{"compound": "Ta2Mo3", "space_group": "P4/mmm", "method": "r2SCAN", "bulk modulus [GPa]": 248}
{"compound": "BaKPb₄", "space_group": "F4̄3m", "method": "r2SCAN", "colour CIELAB (L*)": 86, "colour CIELAB (a*)": 2, "colour CIELAB (b*)": 16, "colour CIELAB (C*)": 16}
{"compound": "Ba1.5Sr0.5ZnWO6", "space_group": "Fm-3m", "system": "random alloy", "method": "r2SCAN", "mean nearest neighbour distances (Ba–O) [Å]": 2.87, "mean nearest neighbour distances (Sr–O) [Å]": 2.83}
{"compound": "BaZnMnSe3", "space_group": "Cmcm", "system": "at 300 K", "method": "r2SCAN+rVV10", "lattice thermal conductivity (a) [W/(m K)]": 1.7, "lattice thermal conductivity (b) [W/(m K)]": 1.0, "lattice thermal conductivity (c) [W/(m K)]": 0.83}
{"compound": "O₃Pb₄S", "space_group": "Pm", "method": "rVV10", "mean electron effective mass [m_e]": 0.49}
{"compound": "CdHgZn2Te3Se", "space_group": "Cm", "method": "Stillinger-Weber (force field)", "volume [Å³/atom]": 29}
{"compound": "LiCaSnN", "space_group": "I4mm", "system": "119Sn Mössbauer spectrum", "method": "r2SCAN", "isomer shift against CaSnO3 or SnO2 (Sn) [mm/s]": 2.05, "quadrupole splitting (Sn) [mm/s]": 1.10, "field gradient Vzz (Sn) [×10²¹ V/m²]": -13.2, "field gradient's asymmetry (Sn)": 0.00}
{"compound": "SrCa5Te6", "space_group": "C2/m", "method": "HSE12+SOC", "volume [Å³/atom]": 33}
{"compound": "BiCuS2", "space_group": "Pnma", "method": "r2SCAN+rVV10", "volume [Å³/atom]": 22, "experimental value": "volume = 21.81 Å³/atom (diffraction)"}
{"compound": "Au₅Mg₄Sn", "space_group": "P4/mmm", "method": "r2SCAN", "nearest neighbours (Mg–Au) [Å]": 2.80, "nearest neighbours (Au–Sn) [Å]": 3.06}
{"compound": "PuS₄Th", "space_group": "P4/mmm", "method": "r2SCAN", "sizes of spin moments (with spin-orbit coupling, Pu) [μB]": 3.97}
{"compound": "rock-salt lutetium monosulfide", "space_group": "Fm3̄m", "method": "r2SCAN, from the Fermi surface", "mean plasma frequency [eV]": 7.37}